Calculated properties

Experimentally, IrNiSr3O6 (R-3c) has an ordered moment of 1.5 μB (rhombohedral chain structure (K4CdCl6-type), for Ni, 2 K, neutron powder diffraction). With HSEsol, we obtain for IrNiSr3O6 [R-3c] a calculated largest eigenvalue gap in the neighborhood of the Fermi level of 1.366 eV, a calculated highest occupied to lowest unoccupied eigenvalue gap of 1.323 eV and a maximum site-projected spin moment of 1.717 μB.
Calculations on Ag3PdSc3O8 [C2/m] with TPSSh yield a calculated largest eigenvalue gap in the neighborhood of the Fermi level of 1.812 eV and a calculated highest occupied to lowest unoccupied eigenvalue gap of 1.812 eV.
Calculations on LuCaNaH6 [P-6] with PBEsol+D3(BJ) yield a calculated largest eigenvalue gap in the neighborhood of the Fermi level of 2.957 eV and a calculated highest occupied to lowest unoccupied eigenvalue gap of 2.957 eV.
With optB86b-vdW, we obtain for Ti2MgCaO6 [R3] a calculated largest eigenvalue gap in the neighborhood of the Fermi level of 3.578 eV and a calculated highest occupied to lowest unoccupied eigenvalue gap of 3.578 eV.
With SCAN0, we obtain for a neutral Si_Ge center (next to 2 Ge and 2 Si) in Ge5Si9C2 [Pm] (32-atom cell) (remark: doubtful) a calculated largest eigenvalue gap in the neighborhood of the Fermi level of 0.546 eV and a calculated highest occupied to lowest unoccupied eigenvalue gap of 0.546 eV.
With rVV10, we obtain for Ta3TeI7 [P6_3mc] a calculated largest eigenvalue gap in the neighborhood of the Fermi level of 0.484 eV and a calculated highest occupied to lowest unoccupied eigenvalue gap of 0.484 eV.
With B1WC, we obtain for Al3InP2As2 [P1] a calculated largest eigenvalue gap in the neighborhood of the Fermi level of 1.787 eV and a calculated highest occupied to lowest unoccupied eigenvalue gap of 1.787 eV.
Calculations on a Bi_Mg center in HgCd3Mg2Te6 [P-4m2] (1 in 8) with r2SCAN+rVV10 yield a calculated largest eigenvalue gap in the neighborhood of the Fermi level of 0.987 eV and a calculated highest occupied to lowest unoccupied eigenvalue gap of 0.000 eV.
With HSE06+D3(BJ), we obtain for a P_Te center (site 3 of 4) in BiTe2 [C2/m] (1 in 24) (remark: doubtful: the cell isn't fully relaxed) a calculated largest eigenvalue gap in the neighborhood of the Fermi level of 0.595 eV and a calculated highest occupied to lowest unoccupied eigenvalue gap of 0.000 eV.
Calculations on Al2MgSe4 [I-4] with r2SCAN+rVV10 yield a calculated largest eigenvalue gap in the neighborhood of the Fermi level of 3.325 eV and a calculated highest occupied to lowest unoccupied eigenvalue gap of 3.325 eV.
Experimentally, undoped Al4C3 (R-3m) has a band gap of 2.0 eV (approximate value). Calculations on a F_C center (6-fold site) in rhombohedral aluminum carbide [R-3m] (1 in 21) with HSE06 yield a calculated largest eigenvalue gap in the neighborhood of the Fermi level of 2.003 eV and a calculated highest occupied to lowest unoccupied eigenvalue gap of 0.000 eV.
Experimentally, undoped BaTa2O6 (orthorhombic) has a band gap of 4.1 eV. Calculations on a neutral V_O center (2-fold site) in barium metatantalate [P4/mmm] (36-atom cell) with B3PW91 (remark: doubtful: the moment doesn't fit the electron count, so bands are partly filled on this k-mesh) yield a calculated largest eigenvalue gap in the neighborhood of the Fermi level of 2.718 eV, a calculated highest occupied to lowest unoccupied eigenvalue gap of 0.000 eV, a total spin magnetic moment of the cell of 1 μB and a maximum site-projected spin moment of 0.150 μB.
With evGW0@r2SCAN, we obtain for a Pb_Mg center in magnesium sesquicarbide [C2/m] (6.25% Pb) a calculated largest eigenvalue gap in the neighborhood of the Fermi level of 2.181 eV and a calculated highest occupied to lowest unoccupied eigenvalue gap of 2.181 eV.
With evGW0@r2SCAN, we obtain for a N_O center in ReOCl4 [I4] (1 in 5) (remark: doubtful) a calculated largest eigenvalue gap in the neighborhood of the Fermi level of 1.616 eV and a calculated highest occupied to lowest unoccupied eigenvalue gap of 1.616 eV.
Calculations on a neutral V_Ge center in AgBGeO4 [I-4] (28-atom cell) with RS-DDH yield a calculated largest eigenvalue gap in the neighborhood of the Fermi level of 2.751 eV, a calculated highest occupied to lowest unoccupied eigenvalue gap of 0.000 eV, a total spin magnetic moment of the cell of 2 μB and a maximum site-projected spin moment of 0.389 μB.
With PBEsol, we obtain for a neutral Ga_Ti center in GaTiF5 [C2/c] (28-atom cell) a calculated largest eigenvalue gap in the neighborhood of the Fermi level of 1.684 eV and a calculated highest occupied to lowest unoccupied eigenvalue gap of 0.845 eV.
With PBEsol, we obtain for a Cr_Mo center in layered hexagonal MoMgN2 (12.5% Cr) a calculated largest eigenvalue gap in the neighborhood of the Fermi level of 0.323 eV and a calculated highest occupied to lowest unoccupied eigenvalue gap of 0.323 eV.
With HSE06, we obtain for Pb10Al2Mg3S15 [P1] (close pair) a calculated largest eigenvalue gap in the neighborhood of the Fermi level of 0.457 eV and a calculated highest occupied to lowest unoccupied eigenvalue gap of 0.016 eV.
With r2SCAN, we obtain for a neutral V_Sr center (site 2 of 2) in LaSr2NaS4 [P2/m] (32-atom cell) a calculated largest eigenvalue gap in the neighborhood of the Fermi level of 1.932 eV and a calculated highest occupied to lowest unoccupied eigenvalue gap of 0.000 eV.
Calculations on Al4Ga3P6As [R3m] with HSEsol yield a calculated largest eigenvalue gap in the neighborhood of the Fermi level of 1.724 eV and a calculated highest occupied to lowest unoccupied eigenvalue gap of 1.724 eV.
With HSE06, we obtain for a Cd_Hg center in Zn2HgS3 [Pmm2] (12.5% Cd) a calculated largest eigenvalue gap in the neighborhood of the Fermi level of 2.000 eV and a calculated highest occupied to lowest unoccupied eigenvalue gap of 2.000 eV.
Experiment gives undoped AgGaTe2 (chalcopyrite, I-42d) a band gap of 1.32 eV (298 K, direct). With DD-PBE0, we obtain for a Ge_Te center in silver gallium telluride [I-42d] (1 in 16) (remark: doubtful: the k-points may have missed a band edge, or a crossing of bands) a calculated largest eigenvalue gap in the neighborhood of the Fermi level of 0.613 eV and a calculated highest occupied to lowest unoccupied eigenvalue gap of 0.613 eV.
With HISS, we obtain for KInO2 [R-3m] a calculated largest eigenvalue gap in the neighborhood of the Fermi level of 4.621 eV and a calculated highest occupied to lowest unoccupied eigenvalue gap of 4.621 eV.
Experimentally, undoped GaTaO4 (P2/c) has a band gap of 4.61 eV (powder, diffuse reflectance). With HSE06, we obtain for a Bi_Ta center in wolframite-type gallium tantalate (1 in 8) a calculated largest eigenvalue gap in the neighborhood of the Fermi level of 3.751 eV and a calculated highest occupied to lowest unoccupied eigenvalue gap of 3.751 eV.
Calculations on an Ag_Pb center in Ti3PbO7 [P2_1/m] (1 in 4) with PBEsol yield a calculated largest eigenvalue gap in the neighborhood of the Fermi level of 1.599 eV and a calculated highest occupied to lowest unoccupied eigenvalue gap of 0.062 eV.
Calculations on an Ag_Pt center in PtCs2H4 [P4_2/mnm] (1 in 4) with DD-r2SCANH (remark: doubtful) yield a calculated largest eigenvalue gap in the neighborhood of the Fermi level of 2.606 eV.
With HSE06, we obtain for Ca5MgS6 [C2/m] a calculated largest eigenvalue gap in the neighborhood of the Fermi level of 3.533 eV and a calculated highest occupied to lowest unoccupied eigenvalue gap of 3.533 eV.
Calculations on a Pb_Cd center in CdCu2GeTe4 [I-42m] (1 in 5) with PBEsol yield a calculated largest eigenvalue gap in the neighborhood of the Fermi level of 0.338 eV and a calculated highest occupied to lowest unoccupied eigenvalue gap of 0.338 eV.
Calculations on AlGaIn2As4 [P-4m2] with HSE06 yield a calculated largest eigenvalue gap in the neighborhood of the Fermi level of 1.062 eV and a calculated highest occupied to lowest unoccupied eigenvalue gap of 1.062 eV.
With OFR2, we obtain for Ga2Ag2SSe3 [C2] a calculated largest eigenvalue gap in the neighborhood of the Fermi level of 0.718 eV and a calculated highest occupied to lowest unoccupied eigenvalue gap of 0.718 eV.
With HSE06, we obtain for a neutral V_Ga center (site 3 of 3) in Ga3In4As7 [P1] (28-atom cell) a calculated largest eigenvalue gap in the neighborhood of the Fermi level of 0.393 eV and a calculated highest occupied to lowest unoccupied eigenvalue gap of 0.000 eV.
Experimentally, undoped YN (Fm-3m) has a band gap of 1.5 eV. With HSE06, we obtain for a vanadium-on-Y substitution in B1 yttrium nitride (1 in 16) a calculated largest eigenvalue gap in the neighborhood of the Fermi level of 1.333 eV and a calculated highest occupied to lowest unoccupied eigenvalue gap of 0.000 eV.